DFT results

compound	symmetry	case	measured	functional	calculated bandgap [eV]
Mn2Fe3Ti(PO4)6	P1	-	-	HSE06	1.16
NaAlSe2	I-42d	+1.6% uniaxial strain along [110]	-	SCAN+rVV10	3.24
Nb2Ta3Mo4	P-3m1	-	-	WC	0.00
La2SeS2	Cmc21	-	-	HSE06	1.31
Lu3TaO7	Pnma	-	-	HSE06	5.15
Sr2Cu2CoO2S2	I4/mmm	-	-	HSE06	2.64
MgAg3Au	Cmcm	-	-	r²SCAN	0.00
Hf3Zr3GaBi2	P-62m	-	-	r²SCAN	0.00
Ti3Ir2Zn3	P-62m	-	-	HSE06	0.00
K3PbSe3	C2/m	-	-	TASK	1.15
PdO2	Pa-3	-	-	PBEsol	0.00
YScCS	P6_3mc	-	-	HSE06	0.59
ordered Sn0.6Si0.3Ge0.1	R3m	at 3 GPa	-	PBEsol	0.00
ordered CdTe0.5S0.5	P-4m2	-	-	HSE06	1.38
Rb3CePa2Te6	C2/m	-	-	r2SCAN+rVV10	0.00
CmS2	P21/c	-	-	HSE06	1.30
Sc8RhGa3	P6_3mc	-	-	r²SCAN	0.00
Ag5IO6	R-3c	on the r2SCAN structure	band gap = 1.4 eV (optical)	mTASK	0.74
Ba4P2O	I4/mmm	-	-	HSE06	1.28
Fr2Sr2BiSb	P4mm	-	-	HSE06	1.30
Rb2FeO4	Cmcm	-	-	PBEsol	0.85
CaGa2S2Te2	C2	-	-	HSE06	3.14
Ga3C	C2	-	-	r²SCAN	0.00
Ga3BSe6	P31m	-	-	G0W0 with spin-orbit coupling	1.69